| crystal | symmetry | measured | functional | remark | E<sub>form</sub> [eV/atom] |
|---|---|---|---|---|---|
| CoNi<sub>4</sub>Pt<sub>3</sub> | C2/m, #12 | - | r²SCAN | - | -0.06 |
| Sc2GaTiO6 | Pna21 | - | HSE | - | -3.13 |
| Ta2Ni4Ir3Se | Cmmm | - | r2SCAN+rVV10 | - | -0.14 |
| Ca<sub>4</sub>NiSn<sub>8</sub> | Pmm2, #25 | - | r²SCAN | - | -0.45 |
| ferroelectric LiTaO<sub>3</sub> | R3c, #161 | formation enthalpy = -1416 kJ/mol (rhombohedral, powder, 298 K, oxide melt solution calorimetry with thermochemical cycle) | GGA-PBEsol | - | -2.77 |
| ordered Ba<sub>0.5</sub>Ca<sub>0.5</sub>InSn | P-3m1, #164 | - | r²SCAN | - | -0.58 |
| BaBi3O4SeI | C2/m | - | r²SCAN | - | -1.45 |
| BaCuZn<sub>2</sub> | R-3m, #166 | - | HSE | - | -0.15 |
| FeSb3 | Im-3 | - | r²SCAN | - | 0.05 |
| Zr2N2Po | P63/mmc | - | HSE | - | -1.44 |
| Eu<sub>3</sub>Fe<sub>5</sub>O<sub>12</sub> | Ia-3d, #230 | - | PBE0 | - | -2.29 |
| RuAuSn<sub>4</sub> | P4/mmm, #123 | - | HSE | - | -0.15 |
| CaAsH | R3m | - | RPA@r2SCAN | - | -0.74 |
| ordered Cs<sub>0.5</sub>Rb<sub>0.5</sub>K<sub>2</sub>OCl | P4/m, #83 | - | DFT-LDA | doubtful: it includes the strain energy of another functional's geometry | -1.56 |
| ZrV<sub>3</sub>O<sub>9</sub> | C2/c, #15 | - | r²SCAN | - | -2.79 |
| ordered BaHf<sub>0.5</sub>Ti<sub>0.5</sub>O<sub>3</sub> | P4mm, #99 | - | r2SCAN+rVV10 | - | -3.61 |
| ordered FeSe<sub>0.5</sub>S<sub>0.5</sub> | P4mm, #99 | - | r2SCAN+rVV10 | - | -0.46 |
| CuZnNiO<sub>3</sub> | P-1, #2 | - | r2SCAN+U | - | -1.21 |
| GaMgScSe2Te2 | C2, monoclinic | - | r2SCAN+rVV10 | - | -1.00 |
| BiSbO<sub>4</sub> | Cmcm, #63 | - | r²SCAN | - | -1.43 |
| Cu<sub>2</sub>VAlO<sub>4</sub> | P-3m1, #164 | - | MS-PBEl | doubtful: it includes the strain energy of another functional's geometry | -1.80 |
| SrAgCu<sub>2</sub>F<sub>8</sub> | I-4, #82 | - | r²SCAN | - | -2.22 |
| CoWMo<sub>6</sub> | C2/m, #12 | - | r²SCAN | not the ground state | 0.09 |
| ThO2 | Fm-3m | formation enthalpy = -1226.4 kJ/mol (fluorite, 298 K, combustion calorimetry) | r2SCANh | - | -4.23 |